First-principles data

With DFT (r2SCAN), we obtain for barium monogermanide in Cmcm, orthorhombic a volume per atom of 33.1 A^3/atom. Experiment gives it a volume of 32.45 Å³/atom (diffraction).
With an optimally tuned hybrid with spin-orbit coupling, we obtain for NH4NaLi2Lu3Be2F17 in P31c a calculated band gap of 12.33 eV.
Calculations on GeO8Pb5 in P-1, triclinic (biaxial ε_∥ = +2%, (001) plane) with HSE06+BSE yield a lowest direct exciton binding energy of 0.413 eV and an index of refraction at 589 nm (excitons included) of 2.753.
Calculations on LiHfAu in P4/nmm with DFT (r2SCAN) yield a nearest-neighbour spacing d(Li–Li) of 2.73 angstrom, a closest Li–Au contact distance of 2.78 angstrom and a closest Hf–Au contact distance of 2.87 angstrom.
With hybrid DFT (HSE06), we obtain for Co3Cr4O24P6 in P-1, triclinic a calculated band gap of 3.98 eV.
Calculations on interstitial Pd in β-GaS in P63/mmc with the study of a defect in DD-RSH-CAM (with r2SCAN+rVV10's lattice and size correction) yield a donor level below the CBM (DD-RSH-CAM) of 2.08 eV and a DD-RSH-CAM depth of the defect's deepest level from the nearer band edge of 0.68 eV.
Calculations on B2 nickel monoaluminide with DFT (r2SCAN) (remark: without LO-TO splitting) yield a highest-frequency Γ mode without LO–TO splitting of 309 cm-1.
With DFT (r2SCAN), we obtain for AsB2P in P-4m2, tetragonal (at a temperature of 600 K) a 50% thermal conductivity accumulation frequency of 153 cm-1 and a 90% thermal conductivity accumulation frequency of 245 cm-1.
With r2SCAN+U, we obtain for Ba3Mo2O9 in P6_3/mmc, hexagonal a high-frequency dielectric constant of 3.78, a lowest zone-centre optical mode frequency of -99 cm-1 and a maximum phonon frequency ω_max at Γ (with NAC) of 876 cm-1.
With DFT (PBEsol), we obtain for Sc3B4Se in P-6m2 a volume per atom of 11.9 A^3/atom.
Calculations on LaPd3S4 in Pm-3n with DFT (r2SCAN) yield a free-carrier plasma energy without interband screening of 2.46 eV, a lowest plasmon energy of 16.63 eV, a solar absorptance α_s (opaque) of 62 %, a fraction of daylight transmitted by a 10-nm-thick film of 37 % and a ⟨ε_2^inter⟩ (800–2500 nm) of 7.4.
Calculations on BiZr5 in Cmmm, orthorhombic with DFT (r2SCAN) yield a net spin moment with SOC of 0.52 μB per formula unit.
Calculations on ErSe2Tl in R-3m, rhombohedral with r2SCAN+rVV10 yield a ΔE_f of -1.59 eV/atom.
Calculations on Al2CaGa2 in I4/mmm, tetragonal with DFT (r2SCAN) (remark: without LO-TO splitting) yield a highest-frequency Γ mode without LO–TO splitting of 300 cm-1.
Calculations on W5Ta in P4/mmm with DFT (PBEsol) yield an electronic density of states near the Fermi level (within about 0.2 eV) of 0.404 states/eV per atom.
Calculations on K4Au4SnGe in C2 with DFT (r2SCAN) yield an electronic density of states near the Fermi level (within about 0.2 eV) of 0.227 states/eV per atom.
With DFT (r2SCAN), we obtain for AgBSe2 in Pna21 a K/G of 3.13, a v_l of 4.35 km/s, a transverse wave speed c_T of 2.06 km/s, a Debye-averaged speed of sound of 2.32 km/s, a Debye temperature θ_D of 257 K and a minimum lattice thermal conductivity of 0.65 W/(m K).
Calculations on As6PSn4 in Cc, monoclinic with r2SCAN+rVV10 yield a DOS(E_F) (with SOC) of 0.27 per eV per atom.
Calculations on AlAsGa2P2 in I4/mmm, tetragonal with PET-OMAD-S (machine-learned potential) yield a volume per atom of 17.0 A^3/atom.
Calculations on Ba3O9Rh2Ru in R3m, rhombohedral with r2SCAN shifted to the HSE06 gap yield a calculated optical absorption onset relative to E_g of 0.11 eV, a direct absorption onset at α = 10 μm⁻¹ of 1.65 eV, a direct-transition absorption coefficient α(589 nm) of 17 per μm and an ideal solar cell efficiency η (thickness L = 0.5 μm, direct absorption) of 29.1 %.
With DFT (r2SCAN), we obtain for Ti7Al in Fm-3m a density of electronic states at ε_F of 1.14 per eV per atom.
With r2SCAN+rVV10, we obtain for a film of hexagonal BaAgSb (10-10) on trirutile-type magnesium tantalate (100) a W_sep of 0.332 J/m2, a shortest interfacial contact distance of 2.50 angstrom and a dipole potential step across the interface of -1.02 eV.
Calculations on ClCuS2 in P2_1/c, monoclinic with r2SCAN+rVV10 yield a volume per atom of 21.4 A^3/atom.
Calculations on Bi4NiPd2 in C2/m, monoclinic with DFT (r2SCAN) yield an average atomic basin volume of nickel from Bader analysis of 13.9 Å^3, an average atomic basin volume of palladium from Bader analysis of 20.4 Å^3 and an average atomic basin volume of bismuth from Bader analysis of 27.2 Å^3.